Computed values

- Zn6Hg12TeS11Se6 (space group Cm, #8): r²SCAN calculated width of the largest electronic gap close to EF 0.227 eV, calculated gap between the highest occupied and lowest unoccupied levels 0.227 eV
- Zn3MoN4 (space group Pmn21), Ta substituting for Mo, 1 in 4: HSE06 calculated width of the largest electronic gap close to EF 3.152 eV, calculated gap between the highest occupied and lowest unoccupied levels 0.000 eV
- CdRb2Cl2Br2 (space group I4/mmm, #139): HSE06 calculated width of the largest electronic gap close to EF 4.075 eV, calculated gap between the highest occupied and lowest unoccupied levels 4.075 eV
- tetradymite-type Sb2SeTe2, As dopant on a Sb site, doped with 12.5% arsenic: evGW0@r²SCAN calculated width of the largest electronic gap close to EF 0.356 eV, calculated gap between the highest occupied and lowest unoccupied levels 0.356 eV [experiment: undoped Sb2SeTe2 (R-3m): band gap 0.34 eV (296 K, optical transmission)]
- SnSi15 (space group Cm, #8), neutral Sn-on-Si antisite (site 4 of 15), simulation box of 48 atoms: SCAN0 calculated width of the largest electronic gap close to EF 1.185 eV, calculated gap between the highest occupied and lowest unoccupied levels 1.185 eV
- lanthanum stannate (space group Fd-3m, #227), Hf dopant on a Sn site, 1 of 8 replaced: HSE06 calculated width of the largest electronic gap close to EF 4.575 eV, calculated gap between the highest occupied and lowest unoccupied levels 4.575 eV [experiment: undoped La2Sn2O7 (pyrochlore, Fd-3m): band gap 4.3 eV]
- Mg2Cd2Se3Te (space group C2): ωB97X calculated width of the largest electronic gap close to EF 6.569 eV, calculated gap between the highest occupied and lowest unoccupied levels 6.569 eV
- MnCuRbTe2 (space group Imm2, #44), neutral Te-on-Mn antisite, simulation box of 30 atoms: HSE06 calculated width of the largest electronic gap close to EF 0.942 eV, calculated gap between the highest occupied and lowest unoccupied levels 0.942 eV, total spin magnetic moment of the cell 5 μ_B, highest spin moment of any atom 4.351 μ_B
- BiY3O6 (space group R-3, #148), La dopant on an Y site, 1 of 12 replaced: vdW-DF2 calculated width of the largest electronic gap close to EF 2.816 eV, calculated gap between the highest occupied and lowest unoccupied levels 2.816 eV
- HfMg2O4 (space group I4_1/amd, #141), neutral O vacancy, simulation box of 28 atoms: N12-SX calculated width of the largest electronic gap close to EF 3.111 eV, calculated gap between the highest occupied and lowest unoccupied levels 2.795 eV
- BaMg2SbBi (space group P3m1), Te substituting for Sb, 1 in 9: PBEsol+D3(BJ) calculated width of the largest electronic gap close to EF 0.752 eV, calculated gap between the highest occupied and lowest unoccupied levels 0.000 eV
- triclinic W2La2O9, Sn dopant on a W site (6-fold site), 1 of 4 replaced: HSE06 calculated width of the largest electronic gap close to EF 2.313 eV, calculated gap between the highest occupied and lowest unoccupied levels 2.313 eV, total spin magnetic moment of the cell 2 μ_B, highest spin moment of any atom 0.710 μ_B
- HfCu2Tl2Se4 (space group C2/m, #12), neutral Tl vacancy, simulation box of 27 atoms: r²SCAN+rVV10 calculated width of the largest electronic gap close to EF 0.470 eV, calculated gap between the highest occupied and lowest unoccupied levels 0.000 eV
- dicesium manganese tetrachloride (space group C2/m, #12), Fe dopant on a Mn site, 1 of 4 replaced: HSE06 (remark: doubtful) calculated width of the largest electronic gap close to EF 3.759 eV
- Cd6S2Se3Te (space group Pm, #6), neutral S-on-Se antisite (site 3 of 3), simulation box of 24 atoms: HSE06@PBE calculated width of the largest electronic gap close to EF 1.049 eV, calculated gap between the highest occupied and lowest unoccupied levels 1.049 eV
- M-YTaO4 (space group C2/c), Au substituting for Ta, 1 in 4: MS-B86bl calculated width of the largest electronic gap close to EF 1.872 eV, calculated gap between the highest occupied and lowest unoccupied levels 1.775 eV [experiment: undoped YTaO4 (C2/c): optical gap 5.0 eV (single crystal, absorption edge from Tauc plots of polarized transmittance)]
- open-framework elemental silicon (Si24), substitutional Fe dopant (site 1 of 3), 1 of 36 replaced: r²SCAN calculated width of the largest electronic gap close to EF 0.363 eV, calculated gap between the highest occupied and lowest unoccupied levels 0.363 eV [experiment: undoped Si (Cmcm): band gap 1.29 eV (powder, optical absorption edge)]
- GaIn2Se3 (space group C2/m, #12), Pb dopant on a Ga site, 1 of 6 replaced: HSE06+D3(BJ) calculated width of the largest electronic gap close to EF 0.857 eV, calculated gap between the highest occupied and lowest unoccupied levels 0.000 eV
- MgCdZn2Se4 (space group Cm), Sb substituting for Se (next to 1 Cd, 1 Mg and 2 Zn), 1 in 16: evGW@r²SCAN calculated width of the largest electronic gap close to EF 1.124 eV, calculated gap between the highest occupied and lowest unoccupied levels 0.962 eV
- Mg2InCr3S8 (space group R-3m), Ni substituting for Cr, 1 in 6: HSE06 (remark: not the ground state) calculated width of the largest electronic gap close to EF 0.885 eV, calculated gap between the highest occupied and lowest unoccupied levels 0.689 eV, total spin magnetic moment of the cell 16 μ_B, highest spin moment of any atom 2.995 μ_B
- HgMgO2 (space group R-3m, #166), Ag dopant on a Hg site, 1 of 13 replaced: optB88-vdW calculated width of the largest electronic gap close to EF 1.882 eV, calculated gap between the highest occupied and lowest unoccupied levels 0.000 eV
- CuH6N2Br (space group C2/c, #15), Te dopant on a Br site, doped with 16.7% tellurium: LDA calculated width of the largest electronic gap close to EF 1.897 eV, calculated gap between the highest occupied and lowest unoccupied levels 0.048 eV
- LiLaPtSn (space group F-43m), Ni substituting for Pt, 1 in 8: HSE06 calculated width of the largest electronic gap close to EF 0.808 eV, calculated gap between the highest occupied and lowest unoccupied levels 0.808 eV
- InBN2 (space group I-42d, #122), P dopant on a N site, 1 of 16 replaced: M08-SO calculated width of the largest electronic gap close to EF 4.926 eV, calculated gap between the highest occupied and lowest unoccupied levels 4.926 eV
- CdAuKS2 (space group P2/c, #13), Se dopant on a S site, 1 of 12 replaced: MS1 calculated width of the largest electronic gap close to EF 2.413 eV, calculated gap between the highest occupied and lowest unoccupied levels 2.413 eV
- TeSO4 (space group Cc, #9): HSE06 calculated width of the largest electronic gap close to EF 4.308 eV, calculated gap between the highest occupied and lowest unoccupied levels 4.308 eV
- BiTaNa2O6 (space group R3, #146), Cd dopant on a Na site (site 2 of 2), 1 of 8 replaced: rSCAN calculated width of the largest electronic gap close to EF 1.588 eV, calculated gap between the highest occupied and lowest unoccupied levels 0.000 eV
- IrCuS2 (space group P2_1/m, #11): HSE06 (remark: doubtful) calculated width of the largest electronic gap close to EF 2.036 eV, calculated gap between the highest occupied and lowest unoccupied levels 2.036 eV
- Ti2PbSrO6 (space group C2/m, #12), neutral Ti vacancy (site 2 of 2), simulation box of 40 atoms: HSE06 calculated width of the largest electronic gap close to EF 2.630 eV, calculated gap between the highest occupied and lowest unoccupied levels 2.630 eV [experiment: Pb0.5Sr0.5TiO3 (alloy): optical gap 3.55 eV (film)]
- ZrHfS2Te2, Bi dopant on a Te site (next to 2 Hf and 1 Zr) in a sheet, doped with 12.5% bismuth: HSE06 calculated width of the largest electronic gap close to EF 0.343 eV, calculated gap between the highest occupied and lowest unoccupied levels 0.000 eV
- CuLaO3 (space group P2_1/c, #14), neutral La vacancy, simulation box of 40 atoms: PBEsol+D3 (remark: doubtful) calculated width of the largest electronic gap close to EF 0.228 eV
- In7ZrS8 (space group P1, #1), middle impurity pair: HSE06 calculated width of the largest electronic gap close to EF 0.660 eV, calculated gap between the highest occupied and lowest unoccupied levels 0.000 eV